Calculated properties

## monoclinic O$_{7}$Ta$_{2}$Zn$_{2}$ [C2/c], negative charge carriers (e⁻)
r2SCAN + SOC results
maximum S²σ/τ at 300 K: 6.2 ×10¹⁰ W/(m K² s)
maximum S²σ/τ at 600 K: 11 ×10¹⁰ W/(m K² s)
maximum S²σ/τ at 900 K: 12 ×10¹⁰ W/(m K² s)

## rhombohedral KS$_{2}$Tb [R$\bar{3}$m], negative charge carriers (e⁻)
r2SCAN + SOC results
Seebeck coefficient S at T = 900 K and doping concentration 1e+18 cm⁻³: -682 μV K⁻¹
Seebeck coefficient S at T = 900 K and doping concentration 1e+19 cm⁻³: -484 μV K⁻¹
Seebeck coefficient S at T = 900 K and doping concentration 1e+20 cm⁻³: -289 μV K⁻¹
Seebeck coefficient S at T = 900 K and doping concentration 1e+21 cm⁻³: -119 μV K⁻¹

## rhombohedral F$_{6}$InZn [R$\bar{3}$], +1.8% shear strain between [0001] and [1-100]
r2SCAN results
DOS within ~0.2 eV of E$_{F}$: 0.857 states/eV per atom
E(ε) − E(0): 0.546 meV per atom
stress in shear: 0.714 GPa

## triclinic C$_{14}$H$_{18}$O$_{12}$S$_{2}$Zn [P$\bar{1}$]
r2SCAN and r2SCAN+rVV10 results
optical permittivity ε$_{opt}$: 2.93
ionic contribution to the dielectric constant: 1.50
n: 1.71
optical birefringence: 0.333
R (below E$_{g}$): 0.069
electronic contribution to the polarizability: 40.0 Å³ per formula unit

## tetragonal BiO$_{8}$Si$_{2}$Zr [I$\bar{4}$m2]
r2SCAN results
remark: has imaginary modes; may be too low, without LO-TO splitting
highest lattice vibrational frequency: 1012 cm^-1

## ZrVSn [P4/nmm]
optB88-vdW results
enthalpy of formation: -0.28 eV per atom

## tetragonal Cu$_{3}$MgPd$_{4}$(101) [P4/mmm], MgCu-terminated, with 2 Pd beneath
r2SCAN results
work function: 3.82 eV

## monoclinic BiSeI (bismuth selenide iodide) [P2$_{1}$/m], -1% biaxial strain in the (100) plane
r2SCAN+D3(BJ) results
volume: 35.8 Å3/atom
measured: unstrained BiSeI (Pnma): volume 32.34 Å³/atom (293 K, diffraction)

## orthorhombic Ca$_{3}$Pd$_{4}$Si$_{4}$ [Immm]
r2SCAN results
net magnetization: 0.00 μB/atom

## GaSnSe3 [P-31m], +1.5% biaxial strain in the (0001) plane
r2SCAN+D3(BJ) results
lattice parameter a: 6.701 angstrom
c-axis length: 6.793 angstrom
density: 5.347 g cm⁻³
mean distance to the closest neighbouring atom: 2.588 angstrom
d$_{min}$(Se–first shell): 2.568 angstrom
longest Se–neighbour distance in the first coordination sphere: 2.667 angstrom

## CaPt2Al2 [I4/mmm]
r2SCAN results
volume: 18.6 Å3/atom

## triclinic C$_{19}$H$_{17}$NS [P$\bar{1}$]
r2SCAN+rVV10 results
mean C Bader volume: 10.8 Å³
mean H Bader volume: 6.1 Å³
mean N Bader volume: 16.5 Å³
mean S Bader volume: 22.6 Å³

## monoclinic Ge$_{4}$SSr$_{2}$Te$_{5}$ [C2/m]
r2SCAN results
lowest ω$_{opt}$(Γ) (< 0 if imaginary): -132.5 cm^-1

## monoclinic CrK$_{2}$S$_{6}$Sb$_{2}$ [C2/m]
r2SCAN+rVV10 results
saturation magnetization: 0.094 T
spin polarization of the density of states at the Fermi level: 51 %

## tetragonal BeGe$_{2}$N$_{4}$Zn [I$\bar{4}$], zinc antisite on the beryllium site, in equilibrium with the phases into which the crystal would decompose
r2SCAN with HSE06 band edges results
formation energy for E$_{F}$ in the middle of the band gap: 0.23 eV

## rhombohedral PdPtTe$_{3}$ [R$\bar{3}$m]
r2SCAN+rVV10 results
mean Pd Bader volume: 17.8 Å³
mean Pt Bader volume: 21.0 Å³
mean Te Bader volume: 26.7 Å³

## cubic K$_{2}$Pt [Fm$\bar{3}$m]
r2SCAN results
optical permittivity ε$_{opt}$: 4.61
ionic contribution to the dielectric constant: 3.11
n: 2.15
optical birefringence: 0.000
R (below E$_{g}$): 0.133
electronic contribution to the polarizability: 14.0 Å³ per formula unit

## amorphous Zr2Al2O7, Al vacancy, mean over sites, Fermi level at the valence band's top, against fcc Al
r2SCAN results
remark: the same calculation in HSE06 failed its lab check; a learned potential made the glass
defect formation energy (q = -1): 11.03 eV
defect formation energy (q = -2): 12.09 eV
defect formation energy (q = -3): 13.19 eV

## L-FMg$_{2}$N
r2SCAN results
frequency of the most intense Raman mode: 320 cm^-1
strongest Raman peak area as % of total spectral area: 51
scattering efficiency of the strongest Raman line: 110 ×10⁻⁹ per cm per sr
summed Raman efficiency ΣS_i (all peaks): 220 ×10⁻⁹ per cm per sr
average electronic dielectric constant: 3.43

## cubic CaInLiZr [F$\bar{4}$3m]
optB88-vdW results
lowest ω$_{opt}$(Γ) (< 0 if imaginary): 122.8 cm^-1

## triclinic AlAuBr$_{3}$Cl [P1]
r2SCAN+rVV10 results
formation energy relative to the convex hull: 70 meV per atom
cohesive energy E$_{c}$: 3.15 eV per atom
density: 4.55 g cm⁻³
SOC-corrected formation energy: -0.917 eV per atom

## Ni$_{0.5}$Ca$_{0.5}$Nb$_{2}$O$_{6}$ [Pbcn], random solid solution
r2SCAN+U results
mean separation between nearest-neighbor nickel and oxygen atoms: 2.11 angstrom
mean separation between nearest-neighbor calcium and oxygen atoms: 2.30 angstrom

## rhombohedral gadolinium oxide fluoride
r2SCAN results
elastic stiffness C11: 230 GPa
elastic stiffness C12: 102 GPa
elastic stiffness C13: 98.3 GPa
elastic stiffness C33: 207 GPa
elastic stiffness C44: 74.5 GPa
elastic stiffness C14: 18.7 GPa

## MoMn3B4 [Pm]
r2SCAN results
G-modulus: 183 GPa
Young's modulus E: 438 GPa
Poisson ratio: 0.20
density: 6.97 g cm⁻³
incompressibility K: 241 GPa
A$_{U}$: 0.15